First-principles data

Compound & Space group & System & measured & Method & Remark & Result \\
\hline
LaScO$_{3}$ (lanthanum scandium oxide) & #194 & - & LaScO3 (Pnma): volume = 13.31 Å³/atom (diffraction) & r²SCAN & - & V/N 15.1 Å³ per atom \\
BaPt2ZnAl & I-4m2 & - & - & r²SCAN & - & Ba 5p orbital occupancy per atom 6.0; band center ε_5p − E$_{F}$ of occupied Ba states -13.25 eV; Pt 5d orbital occupancy per atom 9.3; band center ε_5d − E$_{F}$ of occupied Pt states -3.29 eV; Zn 3d orbital occupancy per atom 10; band center ε_3d − E$_{F}$ of occupied Zn states -7.32 eV \\
Ba3SrPo4 & Cmmm & - & - & HSE & - & computed E$_{gap}$ 2.07 eV \\
CaCo$_{2}$In$_{3}$ & #63 & - & - & r2SCAN + SOC & - & Co orbital moment for magnetization along the c axis 0.084 μB; local orbital moment on Co for spin quantisation along the a axis 0.088 μB \\
CsVCl3 & P63/mmc & - & - & HSE & - & computed E$_{gap}$ 4.36 eV \\
Al$_{2}$Pt$_{2}$Sr(101) surface & #139 & a half-occupied layer of Sr termination above Al & - & r²SCAN & - & E$_{surf}$ 1.23 J/m² \\
Rh$_{2}$TiZr$_{3}$ & #99 & - & - & r²SCAN & - & CIE L* 82; color coordinate a* 0.00; CIELAB yellow-blue coordinate b* 4; metric chroma C*$_{ab}$ 4 \\
CoRu$_{3}$Si$_{4}$Sr$_{2}$ & #115 & - & - & r²SCAN & - & modulus of elasticity in shear 67.3 GPa; Young's modulus of elasticity 159 GPa; Poisson ratio 0.18; D$_{calc}$ 6.03 g/cc; bulk modulus (K) 72.2 GPa; universal elastic anisotropy index 0.95 \\
As$_{2}$BiSc$_{6}$Te$_{3}$ & #12 & - & - & r²SCAN & - & magnitude of the As quadrupole coupling constant 10.8 MHz; frequency of the uppermost As NQR line 5.40 MHz \\
RuTa$_{3}$ & #225 & - & - & rev-vdW-DF2 & - & V/N 16.6 Å³ per atom \\
Al$_{2}$As$_{4}$Ca$_{3}$ & #15 & interstitial Al & - & HSE & - & E(0/-) - E$_{VBM}$ 1.30 eV; E$_{CBM}$ - E(0/-) 0.43 eV \\
BiSb$_{2}$Sn$_{4}$ & #166 & - & - & r2SCAN+rVV10 & - & hyperbolic bandwidth 0.00 eV; average interband ε₂ between 800 and 2500 nm 113 \\
Li2ThSnSe4 & P2/m & - & - & optB88-vdW & - & computed minimum vertical band gap 1.134 eV \\
C$_{8}$H$_{16}$N$_{2}$NiS$_{2}$ & #15 & - & - & r2SCAN+rVV10 & - & ΔE$_{hull}$ 149 meV/atom; E$_{coh}$ 4.25 eV/atom; D$_{calc}$ 1.78 g/cc \\
CsRbTl2Br8 & I-4 & - & - & r2SCAN+rVV10 & - & C$_{16}$ 3.1 GPa \\
AlCOY & #186 & calculated at 300 K & - & r²SCAN & - & a-axis lattice thermal conductivity 20 W/(m K); κ$_{L}$ along b 20 W/(m K); phonon thermal conductivity parallel to c 21 W/(m K) \\
CsBiS2 & R-3m & - & - & MACE-MPA-0 (machine-learned potential) & - & lowest zone-centre optic mode frequency (negative when imaginary) 38.19 cm-1 \\
Sb$_{25}$Se$_{75}$ glass & - & - & - & r2SCAN+rVV10 & - & material density 4.93 g/cc \\
Sr2SnBiP & P21/m & - & - & HSE06 + SOC & - & intrinsic Seebeck coefficient along the least conductive principal axis at 300 K -96 μV K⁻¹; intrinsic Seebeck coefficient along the least conductive principal axis at 600 K -69 μV K⁻¹; intrinsic Seebeck coefficient along the least conductive principal axis at 900 K -68 μV K⁻¹ \\
InTe (indium(II) telluride) & #166 & As on the Te site & - & DD-RSH-CAM & - & E(0/-) - E$_{VBM}$ 0.03 eV; E$_{CBM}$ - E(0/-) 1.15 eV \\
Ga$_{4}$SnZn$_{4}$ & #12 & - & - & r²SCAN & - & DOS(E$_{F}$) 0.31 per eV per atom \\
VN–GaSb (100) interface & - & - & - & r2SCAN with HSE06 band edges & this method failed a lab check: a barrier's change between two contacts on one III–V crystal; this method failed a lab check: a barrier's change between two nitrides or other such compounds on Si or Ge & E$_{c}$ − E$_{F}$ at the interface 0.42 eV; E$_{F}$ − E$_{v}$ at the interface 0.11 eV \\
Cu$_{3}$Si (tricopper silicide) & #12 & - & - & r²SCAN & - & C$_{11}$ 282 GPa; C$_{12}$ 101 GPa; C$_{13}$ 119 GPa; C$_{22}$ 235 GPa; C$_{23}$ 135 GPa; C$_{33}$ 223 GPa \\
AgCuAuInBi2 & Pmm2 & 1 + 1 superlattice & - & SCAN & doubtful: it includes the strain energy of another functional's geometry & formation energy 0.02 eV/atom \\
SrN$_{2}$O$_{6}$ (100) (Pa$\bar{3}$)/Ag$_{2}$O$_{3}$ (010) (Fdd2) heterostructure & - & - & - & r2SCAN+rVV10 with HSE06 band edges & - & VBM of SrN$_{2}$O$_{6}$ relative to Ag$_{2}$O$_{3}$ -0.71 eV; CBM of SrN$_{2}$O$_{6}$ relative to Ag$_{2}$O$_{3}$ 3.37 eV \\
BaBi$_{5}$ & #65 & - & - & r2SCAN+rVV10 & - & electronic density of states N(E$_{F}$) with SO coupling 0.60 per eV per atom \\
KLuS2 & P63/mmc & - & - & r²SCAN & - & θ$_{D}$ from the mean sound velocity 300.4 K \\
Cl$_{4}$CsH$_{2}$Rb & #97 & - & - & WC & doubtful & hole effective mass (harmonic mean over directions) 4.000 m_e \\
RbTl(SO4)2 & R32 & - & - & r²SCAN & - & percent a-axis strain at 1% volumetric strain 0.14; percentage change in lattice constant c for a volume change of 1% 0.72 \\
CrIn$_{2}$Se$_{6}$Zr$_{2}$ & #12 & - & - & HSE & - & computed smallest direct gap 0.70 eV \\
TmVO$_{4}$ (thulium orthovanadate) & #88 & - & - & r²SCAN & 4f levels left out & ΔE$_{hull}$ 22 meV/atom; D$_{calc}$ 6.94 g/cc \\
BeLi$_{2}$S$_{4}$Si & #82 & - & - & r²SCAN & - & Bader partial charge averaged over Li sites 0.89 e; Bader partial charge averaged over Be sites 1.68 e; Bader partial charge averaged over Si sites 2.71 e; Bader partial charge averaged over S sites -1.54 e \\